formula & space group & system & measured & method & remark & result \\
\hline
Cs$_2$TlMnBr$_3$Cl$_3$ & I4/mmm & - & - & r2SCAN+rVV10 & - & total magnetic moment per atom 0.00 Bohr magnetons per atom \\
silver(I) nitrite & Imm2 & - & - & r2SCAN+SOC & The undoped crystal's own electrons and holes change the coefficient by 10 μV/K or more up to 10¹⁸ per cm³ at 900 K, and the second set's often at heavier doping and lower temperature too. Those values hang on the gap, and on giving electrons and holes the same relaxation time. r2SCAN usually makes a gap too narrow. HSE06 gives these bands a gap of 2.65 eV & intrinsic carrier conc. (T = 900 K) 1.5e+17 cm^-3 \\
cubic titanium(IV) bromide & - & - & volume = 35.67 Å³/atom (diffraction) & PET-OMat (a learned potential that was trained on PBE), at its own relaxed structure and not DFT's & - & cell volume per atom 47.5 A^3/atom \\
Ga$_2$GeS & I-42d & - & - & DD-r2SCANH with spin-orbit coupling & - & E$_g$^dir − E$_g$ (DD-r2SCANH) 0.00 eV \\
YMgPtCu & F-43m & - & - & r²SCAN & - & interband part of Im ε(ω) at a photon energy of 3 eV 5.4; interband part of Im ε(ω) at a photon energy of 5 eV 5.4 \\
C$_{20}$H$_{12}$N$_6$O$_2$ & P2$_1$/c & - & - & HSE06 & - & calculated electronic band gap 3.12 eV \\
CsLi2Cl3 & Pbcn & - & - & r2SCAN+rVV10 & - & specific heat at constant volume at 298 K 0.536 J/g·K \\
Cs$_2$RbScCl$_6$ & Fm-3m & - & - & r2SCAN+rVV10 & - & cell volume per atom 33.5 A^3/atom \\
TaWS$_4$ & Pm & - & - & r2SCAN+rVV10 & - & N(E$_F$) with SOC 0.34 per eV per atom; cohesive energy E$_c$ including the spin-orbit interaction 5.73 eV per atom \\
CaMgVI6 & P312 & +1% biaxial strain in the (0001) plane & - & HSE06+D3 & - & total magnetic moment per atom 0.33 Bohr magnetons per atom \\
SnMo(PO$_4$)$_2$ & C2/m & - & - & r2SCAN+U & - & convex hull distance ΔE$_{hull}$ 92 meV atom⁻¹; calculated density 4.21 g cm⁻³; ΔE$_f$ with SOC -2.190 eV per atom \\
Y$_5$Co$_2$O$_{12}$ & P1 & - & - & r2SCAN+U & - & electron band mass 39.00 m_0 \\
Cu$_2$ZnGeTe$_3$S & Cm & Cu vacancy defect ($\mathrm{Vac_{Cu}}$) & - & r2SCAN+rVV10 with HSE06 band edges & - & (0/−) level relative to the valence band maximum 0.05 eV; (0/−) level's depth below the conduction band minimum 0.44 eV \\
MgHg$_6$Te$_7$ & R3m & uniaxially strained by +1.6% along [0001], zero transverse strain & - & PET-MAD-S 1.6+D3(BJ) (machine-learned potential) & - & lowest optical-branch frequency at the BZ center (negative for an imaginary mode) 12.31 cm⁻¹ \\
Sc$_2$MgIn$_3$ & Cmmm & - & - & r²SCAN & - & PDOS(E$_F$) of scandium 3d orbitals per eV per atom of Sc 1.12; PDOS(E$_F$) of indium 5s orbitals per eV per atom of In 0.026; PDOS(E$_F$) of indium 5p orbitals per eV per atom of In 0.37 \\
Mg(IO3)2 & P21 & - & - & HSE06 & - & calculated electronic band gap 4.99 eV \\
Tb$_3$WO$_6$(BO$_3$) & P6$_3$ & Be replacing B ($\mathrm{Be_{B}}$) & - & r2SCAN with HSE06 band edges & 4f levels left out & (0/−) level relative to the valence band maximum 1.25 eV; (0/−) level's depth below the conduction band minimum 3.61 eV \\
Gd$_2$BiO$_2$ & I4/mmm & (001)-plane biaxial strain: -1% & - & r²SCAN & - & total magnetic moment per atom 2.80 Bohr magnetons per atom \\
Mg8Ag6Zn & R-3 & - & - & r²SCAN & - & mean atoms-in-molecules (AIM) basin volume for Mg 8.2 Å³; mean atoms-in-molecules (AIM) basin volume for Ag 37.0 Å³; mean atoms-in-molecules (AIM) basin volume for Zn 17.6 Å³ \\
YHBr3 & P2/c & - & - & r2SCAN+rVV10 & - & electron band mass 2.70 m_0 \\
SrAlSiN$_3$ & P2$_1$ & - & - & PET-OMAD-S (machine-learned potential) & - & formation enthalpy -1.39 eV per atom \\
K$_3$Ni$_2$F$_7$ & I4/mmm & - & - & Meep, on r2SCAN+U with the gap of HSE06 & - & WGP ER (λ = 365 nm) 0.0 dB; transmittance of the wire-grid polariser at a wavelength of 365 nm 97 % \\
silver(I) dicyanamide (11-21) surface & P3$_1$21 & - & - & r2SCAN+rVV10 & - & γ$_{surf}$ 0.28 J m⁻² \\
Ag2ZnGeS4 & Pc, #7 & - & - & PBEsol & - & B$_0$ 69 GPa \\